Simulation summary

GdPS (space group Pnma), at 300 K by r²SCAN → lattice thermal conductivity along the a axis 6.9 W/(m K), κ_L,b 8.7 W/(m K), lattice part of the thermal conductivity along c 3.4 W/(m K)
In3AsSe3 (space group Pmn2_1), at 600 K by r2SCAN+rVV10 → lattice thermal conductivity along the a axis 1.6 W/(m K), κ_L,b 0.61 W/(m K), lattice part of the thermal conductivity along c 0.80 W/(m K)
V3MoS8 (space group Cm), at 600 K by r2SCAN+rVV10 (remark: metallic, and in good metals electrons carry most of the heat; the lattice part leaves out scattering by electrons, so may be too high) → lattice thermal conductivity along the a axis 0.98 W/(m K), κ_L,b 26 W/(m K), lattice part of the thermal conductivity along c 21 W/(m K)
Y2CoTiO6 (space group P21/c), at 600 K by r2SCAN+U → lattice thermal conductivity along the a axis 2.7 W/(m K), κ_L,b 2.7 W/(m K), lattice part of the thermal conductivity along c 2.5 W/(m K)
BaZnMnTe3 (space group Cmcm), at 300 K by r2SCAN+rVV10 → phonon thermal conductivity (κ_ph) 0.86 W/(m K), κ_lat without phonon-isotope scattering 0.87 W/(m K), lattice thermal conductivity at a grain size of 100 nm 0.74 W/(m K), thermal diffusivity of the lattice 0.64 mm²/s, constant-volume heat capacity 1.35 MJ/(m³ K), heat-capacity-weighted anharmonic linewidth (% of frequency) 4.8
Ca2ScNbO6 (space group P2_1/c), at 600 K by r²SCAN → phonon thermal conductivity (κ_ph) 2.9 W/(m K), κ_lat without phonon-isotope scattering 2.9 W/(m K), lattice thermal conductivity at a grain size of 100 nm 2.6 W/(m K), thermal diffusivity of the lattice 0.90 mm²/s, constant-volume heat capacity 3.18 MJ/(m³ K), heat-capacity-weighted anharmonic linewidth (% of frequency) 5.7
DyCuS2 (space group Pnma), at 300 K by r²SCAN → lattice thermal conductivity along the a axis 1.8 W/(m K), κ_L,b 2.4 W/(m K), lattice part of the thermal conductivity along c 1.7 W/(m K)
MgGa2S4 (space group R-3m), at 300 K by r2SCAN+rVV10 → phonon thermal conductivity (κ_ph) 16 W/(m K), κ_lat without phonon-isotope scattering 17 W/(m K), lattice thermal conductivity at a grain size of 100 nm 9.0 W/(m K), thermal diffusivity of the lattice 9.1 mm²/s, constant-volume heat capacity 1.78 MJ/(m³ K), heat-capacity-weighted anharmonic linewidth (% of frequency) 1.0
La3CuGeS7 (space group P6_3), at 300 K by r²SCAN → phonon thermal conductivity (κ_ph) 2.5 W/(m K), κ_lat without phonon-isotope scattering 2.5 W/(m K), lattice thermal conductivity at a grain size of 100 nm 1.5 W/(m K), thermal diffusivity of the lattice 1.5 mm²/s, constant-volume heat capacity 1.66 MJ/(m³ K), heat-capacity-weighted anharmonic linewidth (% of frequency) 1.8
Mg2In2Se4S (space group P-3m1), at 300 K by r2SCAN+rVV10 → phonon thermal conductivity (κ_ph) 2.7 W/(m K), κ_lat without phonon-isotope scattering 2.8 W/(m K), lattice thermal conductivity at a grain size of 100 nm 2.0 W/(m K), thermal diffusivity of the lattice 1.7 mm²/s, constant-volume heat capacity 1.58 MJ/(m³ K), heat-capacity-weighted anharmonic linewidth (% of frequency) 5.5
EuSbO4 (space group P2_1/c), at 600 K by r²SCAN → phonon thermal conductivity (κ_ph) 2.9 W/(m K), κ_lat without phonon-isotope scattering 2.9 W/(m K), lattice thermal conductivity at a grain size of 100 nm 2.3 W/(m K), thermal diffusivity of the lattice 0.96 mm²/s, constant-volume heat capacity 2.98 MJ/(m³ K), heat-capacity-weighted anharmonic linewidth (% of frequency) 3.4
PbZr3O8 (space group I-42m), at 300 K by r²SCAN → lattice thermal conductivity along the a axis 2.3 W/(m K), κ_L,b 2.3 W/(m K), lattice part of the thermal conductivity along c 1.6 W/(m K)
Cs2LiNbS4 (space group P-1), at 300 K by r2SCAN+rVV10 → phonon thermal conductivity (κ_ph) 0.60 W/(m K), κ_lat without phonon-isotope scattering 0.60 W/(m K), lattice thermal conductivity at a grain size of 100 nm 0.50 W/(m K), thermal diffusivity of the lattice 0.48 mm²/s, constant-volume heat capacity 1.24 MJ/(m³ K), heat-capacity-weighted anharmonic linewidth (% of frequency) 5.2
La4FeGa3O12 (space group P-1), at 600 K by r2SCAN+U → phonon thermal conductivity (κ_ph) 2.5 W/(m K), κ_lat without phonon-isotope scattering 2.5 W/(m K), lattice thermal conductivity at a grain size of 100 nm 2.2 W/(m K), thermal diffusivity of the lattice 0.78 mm²/s, constant-volume heat capacity 3.27 MJ/(m³ K), heat-capacity-weighted anharmonic linewidth (% of frequency) 7.0
ZnP2 (space group Pna2_1), at 300 K by r²SCAN → phonon thermal conductivity (κ_ph) 21 W/(m K), κ_lat without phonon-isotope scattering 21 W/(m K), lattice thermal conductivity at a grain size of 100 nm 5.7 W/(m K), thermal diffusivity of the lattice 11 mm²/s, constant-volume heat capacity 1.80 MJ/(m³ K), heat-capacity-weighted anharmonic linewidth (% of frequency) 0.79; vs lab value: ZnP2 (P41212): thermal conductivity 14 W/(m K) (single crystal, 300 K)
Ba2CaGa2P4 (space group C2/m), at 300 K by r2SCAN+rVV10 → phonon thermal conductivity (κ_ph) 3.0 W/(m K), κ_lat without phonon-isotope scattering 3.0 W/(m K), lattice thermal conductivity at a grain size of 100 nm 2.1 W/(m K), thermal diffusivity of the lattice 1.9 mm²/s, constant-volume heat capacity 1.56 MJ/(m³ K), heat-capacity-weighted anharmonic linewidth (% of frequency) 1.7
TiMnNiAl (space group F-43m), at 600 K by r²SCAN → phonon thermal conductivity (κ_ph) 19 W/(m K), κ_lat without phonon-isotope scattering 21 W/(m K), lattice thermal conductivity at a grain size of 100 nm 14 W/(m K), thermal diffusivity of the lattice 5.9 mm²/s, constant-volume heat capacity 3.22 MJ/(m³ K), heat-capacity-weighted anharmonic linewidth (% of frequency) 0.61
ZnMnF6 (space group R-3), at 300 K by r2SCAN+U → lattice thermal conductivity along the a axis 4.8 W/(m K), κ_L,b 4.8 W/(m K), lattice part of the thermal conductivity along c 6.5 W/(m K)
Mg2TeSe (space group R3m), at 300 K by r2SCAN+rVV10 → phonon thermal conductivity (κ_ph) 12 W/(m K), κ_lat without phonon-isotope scattering 13 W/(m K), lattice thermal conductivity at a grain size of 100 nm 6.2 W/(m K), thermal diffusivity of the lattice 9.4 mm²/s, constant-volume heat capacity 1.30 MJ/(m³ K), heat-capacity-weighted anharmonic linewidth (% of frequency) 0.85
La2CuFeO6 (space group R-3), at 300 K by r2SCAN+U → lattice thermal conductivity along the a axis 2.6 W/(m K), κ_L,b 2.6 W/(m K), lattice part of the thermal conductivity along c 3.0 W/(m K)
SrY2O4 (space group Fd-3m), at 600 K by r²SCAN → phonon thermal conductivity (κ_ph) 6.2 W/(m K), κ_lat without phonon-isotope scattering 6.2 W/(m K), lattice thermal conductivity at a grain size of 100 nm 4.0 W/(m K), thermal diffusivity of the lattice 2.6 mm²/s, constant-volume heat capacity 2.36 MJ/(m³ K), heat-capacity-weighted anharmonic linewidth (% of frequency) 3.6
K3ZrIr2O9 (space group P6_3/mmc), at 300 K by r²SCAN → lattice thermal conductivity along the a axis 3.6 W/(m K), κ_L,b 3.6 W/(m K), lattice part of the thermal conductivity along c 4.3 W/(m K)
Zn2TeSe (space group P-4m2), at 600 K by r2SCAN+rVV10 → lattice thermal conductivity along the a axis 5.8 W/(m K), κ_L,b 5.8 W/(m K), lattice part of the thermal conductivity along c 5.3 W/(m K)
Ga2Te3 (space group I4_1md), at 300 K by r2SCAN+rVV10 → lattice thermal conductivity along the a axis 1.4 W/(m K), κ_L,b 1.4 W/(m K), lattice part of the thermal conductivity along c 1.1 W/(m K); vs lab value: Ga2Te3 (defect zinc blende, F-43m): thermal conductivity 0.469 W/(m K) (lattice part); Ga2Te3 (zinc-blende, F-43m): thermal conductivity 0.5 W/(m K) (polycrystal, approximate, nearly temperature independent, fully dense, with vacancy planes)